Task: estimate the r2SCAN meta-GGA result for ZrRh6Zn5 in Cmmm, No. 65.
Answer: energy above hull 0.0 meV/atom, cohesive energy 4.41 eV/atom, states at Fermi level 0.36 per eV per atom, unenhanced Sommerfeld coefficient 10.3 mJ/(mol K²) and density 10.27 g/cm³

Task: estimate the PBEsol+DMFT result for Ru2CoNiAl4 in P4mm, No. 99.
Answer: electronic heat capacity coefficient γ 10.080 mJ/(mol K²)

Q: What does r2SCAN+rVV10 give for PdAlTe2 in R3m, No. 160?
A: The energy above hull is 83 meV/atom, the cohesive energy is 3.75 eV/atom, the states at Fermi level is 0.41 per eV per atom, the unenhanced Sommerfeld coefficient is 3.88 mJ/(mol K²), the density is 6.35 g/cm³ and the formation energy with spin-orbit coupling is -0.449 eV/atom.

Task: estimate the r2SCAN meta-GGA result for ZrGaGe in Cmcm.
Answer: energy above hull 35 meV/atom, cohesive energy 4.74 eV/atom, states at Fermi level 0.40 per eV per atom, unenhanced Sommerfeld coefficient 2.85 mJ/(mol K²) and density 7.11 g/cm³

Task: estimate the r2SCAN+rVV10 result for Ba3SrAs2N in Immm.
Answer: energy above hull 70 meV/atom, cohesive energy 3.93 eV/atom, states at Fermi level 0.54 per eV per atom, unenhanced Sommerfeld coefficient 8.89 mJ/(mol K²) and density 5.06 g/cm³

Task: estimate the r2SCAN+rVV10 result for Ba2SnBiAs in P2_1/m, No. 11.
Answer: vibrational entropy (50 K) 60.5 J/(mol K), vibrational entropy (100 K) 124.0 J/(mol K), vibrational entropy (200 K) 203.0 J/(mol K), vibrational entropy (298 K) 251.0 J/(mol K), vibrational entropy (600 K) 337.5 J/(mol K) and vibrational entropy (1000 K) 401.0 J/(mol K)

Q: What does r2SCAN, quasi-harmonic to first order, at constant pressure, with the electrons' part, if any give for CmO2 in Fm-3m, No. 225?
A: The heat capacity at constant pressure at 300 K by r2SCAN is 2.69 k_B per atom.

Task: estimate the r2SCAN meta-GGA result for Sr4Zn3Al in Pmm2.
Answer: energy above hull 19 meV/atom, cohesive energy 2.09 eV/atom, states at Fermi level 0.75 per eV per atom, unenhanced Sommerfeld coefficient 14.16 mJ/(mol K²) and density 3.74 g/cm³

Task: estimate the r2SCAN meta-GGA result for Rb7Au4Br in Cm, No. 8.
Answer: energy above hull 65 meV/atom, cohesive energy 2.18 eV/atom, states at Fermi level 0.57 per eV per atom, unenhanced Sommerfeld coefficient 16.1 mJ/(mol K²), density 4.49 g/cm³ and formation energy with spin-orbit coupling -0.456 eV/atom

Q: What does r2SCAN meta-GGA give for Ag3Zn3Ga2 in C2/m, No. 12?
A: The energy above hull is 59 meV/atom, the cohesive energy is 2.32 eV/atom, the states at Fermi level is 0.26 per eV per atom, the unenhanced Sommerfeld coefficient is 4.88 mJ/(mol K²) and the density is 8.47 g/cm³.

Q: What does r2SCAN meta-GGA give for LiCdBO3 in P-6?
A: The vibrational entropy (50 K) is 9.0 J/(mol K), the vibrational entropy (100 K) is 28.2 J/(mol K), the vibrational entropy (200 K) is 69.0 J/(mol K), the vibrational entropy (298 K) is 104.4 J/(mol K), the vibrational entropy (600 K) is 185.4 J/(mol K) and the vibrational entropy (1000 K) is 255.0 J/(mol K).

Task: estimate the r2SCAN meta-GGA result for Hf2Zr3Zn3 in Immm, No. 71.
Answer: energy above hull 47 meV/atom, cohesive energy 4.47 eV/atom, states at Fermi level 0.59 per eV per atom, unenhanced Sommerfeld coefficient 11.12 mJ/(mol K²), density 8.81 g/cm³ and formation energy with spin-orbit coupling -0.198 eV/atom

Q: What does r2SCAN meta-GGA give for Zr3AlC2 MAX phase?
A: The energy above hull is 18 meV/atom, the cohesive energy is 6.84 eV/atom, the states at Fermi level is 0.26 per eV per atom, the unenhanced Sommerfeld coefficient is 3.72 mJ/(mol K²) and the density is 5.61 g/cm³.
Measurements on Zr3AlC2 (P63/mmc) find a density of 5.77 g/cm³ (theoretical density from lattice parameters).

Task: estimate the r2SCAN meta-GGA result for Pb3SSe2 in P-3m1.
Answer: entropy at 298.15 K 299.04 J/(mol K)

Q: What does r2SCAN, harmonic give for AuCu3-type ScIn3?
A: The ratio of the lowest phonon gap's upper edge to its lower (1 if there is no gap) by r2SCAN is 1, the zero-point energy by r2SCAN is 20.9 meV per atom and the vibrational entropy at 298 K by r2SCAN is 170.0 J/(mol K).

Task: estimate the r2SCAN meta-GGA result for BaYPt in P4/nmm.
Answer: energy above hull 73 meV/atom, cohesive energy 4.77 eV/atom, states at Fermi level 1.15 per eV per atom, unenhanced Sommerfeld coefficient 8.16 mJ/(mol K²), density 7.42 g/cm³ and formation energy with spin-orbit coupling -0.813 eV/atom

Task: estimate the r2SCAN meta-GGA result for RbSrGe2 in Cmcm, No. 63.
Answer: energy above hull 41 meV/atom, cohesive energy 3.03 eV/atom, states at Fermi level 0.23 per eV per atom, unenhanced Sommerfeld coefficient 2.16 mJ/(mol K²) and density 3.96 g/cm³

Task: estimate the ab initio molecular dynamics (r2SCAN, at a learned potential's melting point) result for LaIrGe3 in I4mm, No. 107.
Answer: heat of fusion by ab initio dynamics 181.0 kJ/mol, change of volume on melting 11.6 %, volume of the crystal at the calculated melting point, by ab initio dynamics 21.08 Å³ per atom, density of the melt at the calculated melting point, by ab initio dynamics 7.75 g/cm³, mean diffusion coefficient of the melt's atoms at the calculated melting point, by ab initio dynamics 2.4 10⁻⁵ cm²/s and density of states at the Fermi level of the melt at the calculated melting point, by ab initio dynamics 0.53 per eV and atom

Task: estimate the r2SCAN+rVV10 result for spinel CaY2S4.
Answer: vibrational entropy (50 K) 20.3 J/(mol K), vibrational entropy (100 K) 65.8 J/(mol K), vibrational entropy (200 K) 151.2 J/(mol K), vibrational entropy (298 K) 212.1 J/(mol K), vibrational entropy (600 K) 329.0 J/(mol K) and vibrational entropy (1000 K) 417.2 J/(mol K)

Q: What does r2SCAN, harmonic, at constant volume give for Sc8C3N in R-3m, No. 166?
A: The harmonic heat capacity at 298 K by r2SCAN is 246 J/(mol K).

Q: What does r2SCAN+rVV10 give for melt-quenched amorphous Ge-Se-Te (39 at.% Se and 16 at.% Te, balance Ge) (remark: a learned potential made the glass)?
A: The vibrational entropy at 300 K is 5.03 k_B per atom and the zero-point energy is 25.0 meV/atom.

Q: What does r2SCAN meta-GGA give for LaBN2 in P-1?
A: The vibrational entropy (50 K) is 5.2 J/(mol K), the vibrational entropy (100 K) is 18.8 J/(mol K), the vibrational entropy (200 K) is 45.2 J/(mol K), the vibrational entropy (298 K) is 67.6 J/(mol K), the vibrational entropy (600 K) is 120.0 J/(mol K) and the vibrational entropy (1000 K) is 165.6 J/(mol K).

Task: estimate the r2SCAN+rVV10 result for La2Ge2Bi in P4/mbm, No. 127.
Answer: energy above hull 92 meV/atom, cohesive energy 4.73 eV/atom, states at Fermi level 0.45 per eV per atom, unenhanced Sommerfeld coefficient 5.25 mJ/(mol K²), density 7.75 g/cm³ and formation energy with spin-orbit coupling -0.890 eV/atom

Q: What does r2SCAN+rVV10 give for melt-quenched amorphous C:H (47 at.% H, 1.506 g/cc) (remark: a learned potential made the glass)?
A: The vibrational entropy at 300 K is 0.767 k_B per atom and the zero-point energy is 230 meV/atom.

Task: estimate the PBEsol+DMFT result for TiGa2Al in I-4m2, No. 119.
Answer: electronic heat capacity coefficient γ 3.772 mJ/(mol K²)

Q: What does r2SCAN meta-GGA give for Y5ScP6 in C2/m, No. 12?
A: The energy above hull is 17 meV/atom, the cohesive energy is 5.57 eV/atom, the states at Fermi level is 0.08 per eV per atom, the unenhanced Sommerfeld coefficient is 2.3 mJ/(mol K²) and the density is 4.20 g/cm³.

Q: What does r2SCAN meta-GGA give for TiMn4Al in F-43m?
A: The energy above hull is 105 meV/atom, the cohesive energy is 3.63 eV/atom, the states at Fermi level is 0.58 per eV per atom, the unenhanced Sommerfeld coefficient is 8.22 mJ/(mol K²) and the density is 6.12 g/cm³.

Q: What does r2SCAN meta-GGA give for MnSn in P6/mmm, No. 191?
A: The energy above hull is 10 meV/atom, the cohesive energy is 3.29 eV/atom, the states at Fermi level is 0.41 per eV per atom, the unenhanced Sommerfeld coefficient is 1.94 mJ/(mol K²), the density is 7.18 g/cm³ and the formation energy with spin-orbit coupling is -0.041 eV/atom.

Task: estimate the r2SCAN meta-GGA result for NdSe2 in P4/nmm.
Answer: energy above hull 30 meV/atom, states at Fermi level 0.15 per eV per atom, unenhanced Sommerfeld coefficient 1.02 mJ/(mol K²) and density 6.76 g/cm³

Q: What does r2SCAN meta-GGA give for Ca4PdGe in C2/c?
A: The energy above hull is 77 meV/atom, the cohesive energy is 3.27 eV/atom, the states at Fermi level is 0.49 per eV per atom, the unenhanced Sommerfeld coefficient is 6.90 mJ/(mol K²) and the density is 3.20 g/cm³.

Task: estimate the PET-OMAD-S (machine-learned potential) result for gamma-copper(I) iodide (CuI) (at a pressure of 1 GPa).
Answer: mean linear thermal expansion coefficient at 300 K 9.621 10⁻⁶/K, mean Grüneisen parameter at 300 K 1.000, heat capacity at constant pressure at 300 K 48.88 J/(mol K) and entropy at 298.15 K 88.72 J/(mol K)
Experiment gives CuI (F-43m) at ambient pressure a linear thermal expansion coefficient of 19.2 10⁻⁶/K and a heat capacity of 54.06 J/(mol K) (powder, 298.15 K, low-temperature data of King et al.). Experiment gives CuI (zincblende, F-43m) at ambient pressure a standard entropy of 96.6 J/(mol K).

Q: What does PBEsol+DMFT give for PtTi2Se2Te4 in P-6m2, No. 187 (using the PtMo2Se2Te4 cell parameters)?
A: The electronic heat capacity coefficient γ is 19.665 mJ/(mol K²).